DFT results

crystal & symmetry & case & method & result & observed \\
\hline
mercury lead selenide (HgPbSe) & P3m1 & lattice fixed to that of HgSnSe & PBEsol & elastic Debye temperature 140.2 K & - \\
C19H16ClNO2 & P-1 & - & r²SCAN+rVV10 & field gradient Vzz (N) -9.16 ×10²¹ V/m²; field gradient's asymmetry (N) 0.19; quadrupole coupling size (N) 4.53 MHz; highest NQR line (N) 3.61 MHz; field gradient Vzz (Cl) 34.8 ×10²¹ V/m²; field gradient's asymmetry (Cl) 0.12 & - \\
calcium vanadium oxide (Ca$_5$V$_3$O$_{12}$) & Pnma & - & r²SCAN+U & mean Bader basin volume (Ca) 12.2 Å³; mean Bader basin volume (V) 7.7 Å³; mean Bader basin volume (O) 16.3 Å³ & - \\
La5ON4 & Immm & - & r2SCAN & shear modulus 69.4 GPa; Young's modulus 177 GPa; Poisson ratio 0.28; density 6.95 g/cm³; hydrostatic bulk modulus 131 GPa; universal anisotropy index 0.01 & - \\
scandium zirconium rhodium telluride (Sc$_3$Zr$_3$RhTe$_2$) & P$\bar{6}$2m & - & r2SCAN & permittivity at 633 nm (ε1) -1.4; permittivity at 633 nm (ε2) 21 & - \\
C15 ZrCo2 & Fd-3m & - & vdW-DF2 & volume 14.6 Å³/atom & volume = 13.89 Å³/atom (diffraction) \\
lanthanum ruthenium iridium antimonide (La$_2$RuIr$_3$Sb$_4$) & P$\bar{4}$m2 & - & r2SCAN & states at the Fermi level 0.54 per eV per atom & - \\
Ag$_6$Sn$_9$GeP$_{12}$ & I$\bar{4}$ & - & r²SCANh & volume 22.8 Å³/atom & - \\
potassium indium sulfide (KInS$_2$) & R$\bar{3}$m & - & r²SCAN shifted to the HSE06 gap & refractive index at long wavelengths 2.28; electronic permittivity 5.20; refractive index at 589 nm 2.40; birefringence at long wavelengths 0.103; birefringence at 589 nm 0.129; Abbe number 14 & - \\
niobium iridium silicide (NbIrSi) & P2$_1$/m & - & r2SCAN & interband ε2 (0.5 eV) 39; interband ε2 (0.75 eV) 27; interband ε2 (1 eV) 26; interband ε2 (1.25 eV) 27; interband ε2 (1.5 eV) 32; interband ε2 (2 eV) 30 & - \\
barium copper selenide (BaCuSe$_2$) & - & thin film exposing the (001) face, ≈9-Å-thick layer, indices in the ordered crystal's lattice basis & PBEsol & density of states within about 0.2 eV of the Fermi level 0.408 states/eV per atom & - \\
C$_{11}$H$_{17}$NO$_4$ & Cc & - & r²SCAN+rVV10 shifted to the HSE06 gap & refractive index at long wavelengths 1.58; electronic permittivity 2.49; refractive index at 589 nm 1.59; birefringence at long wavelengths 0.104; birefringence at 589 nm 0.110; Abbe number 60 & - \\